DFT results

Formula	Space group	System	Method	Remark	Result	expt.
Al$_{4}$La	Imma, no. 74	-	DFT (r2SCAN)	-	average volume of lanthanum atoms by Bader partitioning 23.2 Å3; average volume of aluminum atoms by Bader partitioning 20.3 Å3	-
Na2LiSb	P63/mmc	-	DFT-PBEsol	-	θ$_{D}$ from elastic constants 277.8 K	-
Rb3SrPu2O9	Cm	-	DFT (r2SCAN)	-	electron effective mass for density of states calculations 6.5 mₑ; effective density of states for electrons at T = 300 K 4.1e+20 cm⁻³; energy separation to the next conduction band of the same spin 0.07 eV; hole effective mass 23 mₑ; hole density-of-states effective mass 15 mₑ; valence band effective density of states N$_{v}$ at 300 K 1.4e+21 cm⁻³	-
SnFrSbTe$_{3}$	P2$_{1}$/m, no. 11	-	r²SCAN+rVV10	-	Sn 5s orbital occupancy per atom 1.7; Sn 5s-band center vs. VBM (occupied states) -6.53 eV; Sn 5p orbital occupancy per atom 2.2; Sb 5s orbital occupancy per atom 2.0; Sb 5s-band center vs. VBM (occupied states) -8.62 eV; Sb 5p orbital occupancy per atom 2.6	-
PbCsBO$_{3}$	P2$_{1}$3, no. 198	-	DFT (r2SCAN)	-	single-crystal elastic constant C11 23.0 GPa; single-crystal elastic constant C12 14.5 GPa; single-crystal elastic constant C44 2.1 GPa	-
Al$_{19}$Ir$_{8}$Li$_{9}$	P$\bar{3}$1m, no. 162	$\mathrm{H_{i}}$ defect	DFT (r2SCAN)	-	H binding energy (one added atom) -0.52 eV; effective volume of one added hydrogen atom 4.1 Å3; change in total magnetic moment of the cell on adding one H atom 0.00 Bohr magnetons	-
tetragonal Ba$_{3}$In$_{2}$O$_{6}$(001)/tetragonal AlInP$_{2}$(100) [zincblende (110)]	-	-	r²SCAN+rVV10	-	work of separation 0.666 J m⁻²; closest atomic contact across the interface 1.79 Å; interface dipole Δ -1.93 eV	-
half-Heusler IrZrSb	-	-	r²SCAN+rVV10	-	net spin moment 0.00 Bohr magnetons per atom	-
AlGaInSb$_{3}$	Cm, no. 8	-	r²SCAN+SOC	-	calculated bandgap 0.21 eV	-
Ba5Sr3	Pmm2	-	DFT (r2SCAN)	-	DOS at E$_{F}$ 0.42 per eV per atom	-
OsPS	P2$_{1}$/c, no. 14	conduction electrons	HSE06+SOC	-	peak thermoelectric power factor per relaxation time at 300 K for a thermopower magnitude of 100 μV/K or more 8.5 ×10¹⁰ W/(m K² s)	-
AgKB$_{2}$Cl$_{8}$	R$\bar{3}$, no. 148	-	hybrid DFT (HSE06)	-	calculated bandgap 5.67 eV	-
β-PdH	-	-	DFT (r2SCAN)	-	V/N 8.6 Å³ per atom	volume 8.52 Å³/atom (diffraction)
Cu$_{2}$LaCa$_{2}$Ge$_{2}$	R$\bar{3}$m, no. 166	-	r²SCAN+rVV10	-	DOS at E$_{F}$ 0.61 per eV per atom	-
PtIr$_{5}$	Cmmm, no. 65	-	DFT-PBEsol	-	electronic DOS in a window of about ±0.2 eV centered on the Fermi energy 1.018 states/eV per atom; Voigt–Reuss–Hill shear modulus 210.9 GPa; Young's modulus (Voigt–Reuss–Hill average) 531.2 GPa; Poisson's ratio (Voigt–Reuss–Hill average) 0.259; longitudinal sound speed in the polycrystalline material 5.369 km/s; transverse sound velocity v$_{t}$ of the polycrystalline aggregate 3.061 km/s	-
CsAlSiO4	Pna21	electrons	r²SCAN+SOC	-	maximum S²σ/τ at 300 K 2.7 ×10¹⁰ W/(m K² s); maximum S²σ/τ at 600 K 7.5 ×10¹⁰ W/(m K² s); maximum S²σ/τ at 900 K 14 ×10¹⁰ W/(m K² s)	-
AlPt$_{2}$Ca$_{2}$	C2/c, no. 15	-	DFT (r2SCAN)	-	mean Bader charge on calcium atoms 1.38 e; mean Bader charge on platinum atoms -2.07 e; mean Bader charge on aluminum atoms 1.38 e	-
NaPr(SeO4)2	P-1	-	hybrid DFT (HSE06)	4f levels left out	calculated bandgap 5.78 eV	-
Cr$_{5}$Ge$_{3}$	I4/mcm, no. 140	-	PBE+D3	-	V/N 12.4 Å³ per atom	-
V2RuGe	Ama2	-	DFT (r2SCAN)	-	single-crystal elastic constant C44 142 GPa; single-crystal elastic constant C55 108 GPa; single-crystal elastic constant C66 113 GPa	-
TiLi$_{2}$Cl$_{6}$	R$\bar{3}$, no. 148	-	r²SCAN+SOC	-	SOC-induced valence-band spin splitting 0.00 meV; valence-band spin-splitting coefficient α 0.00 eV Å; CB spin splitting 0.00 meV; conduction band spin splitting parameter α$_{c}$ 0.00 eV Å	-
SnZnCu$_{2}$S$_{2}$Se$_{2}$	P1, no. 1	ordered, space group P1, 67% unlike pairs	DFT-PBEsol	doubtful: the gap is so narrow that the bands may be crossed or inverted	calculated bandgap 0.05 eV	-
Pd$_{3}$RhLa$_{6}$	P2$_{1}$/c, no. 14	-	DFT (r2SCAN)	-	mean Bader charge on lanthanum atoms 1.20 e; mean Bader charge on rhodium atoms -1.85 e; mean Bader charge on palladium atoms -1.77 e	-
GaS	P$\bar{6}$m2, no. 187	$\mathrm{F_{S}}$ defect, crystallographic position 2i, (x, y, z) = (2/3, 1/3, 0.15)	r²SCAN+rVV10 with HSE06 band edges	-	no. of unpaired e⁻ (charge +1) 0.00; no. of unpaired e⁻ (charge 0) 1; no. of unpaired e⁻ (charge -1) 0.00	-
cubic TiPtGe(110)/cubic silver phosphate (110)	-	-	r²SCAN+rVV10	-	work of separation 2.47 J m⁻²; closest atomic contact across the interface 1.87 Å; interface dipole Δ -0.40 eV	-
NdRh3B	Pm-3m	-	DFT (r2SCAN)	-	mean Bader charge on neodymium atoms 1.58 e; mean Bader charge on rhodium atoms -0.49 e; mean Bader charge on boron atoms -0.11 e	-
BaCaCu2	Amm2	-	DFT (r2SCAN)	-	average volume of barium atoms by Bader partitioning 32.5 Å3; average volume of calcium atoms by Bader partitioning 19.0 Å3; average volume of copper atoms by Bader partitioning 31.3 Å3	-
MgAg₂SiTe₄	I4̄2m	-1.5% [110] uniaxial strain	PET-OMAD-S (machine-learned potential)	-	V/N 30.4 Å³ per atom	-
MnNi$_{2}$S$_{3}$	P6$_{3}$/mmc, no. 194	-	DFT (r2SCAN)	-	net spin moment 0.00 Bohr magnetons per atom	-
AlFe$_{6}$B$_{2}$	Immm, no. 71	-	r²SCAN+SOC	-	spin magnetisation 1.77 T	-
kesterite ZnAg$_{2}$GeSe$_{4}$	-	-	HSE06+SOC	-	S (undoped, 900 K) -492 μV/K	-
Cu$_{8}$O$_{11}$(110) surface	Fdd2, no. 43	-	DFT (r2SCAN)	-	WF 6.01 eV	-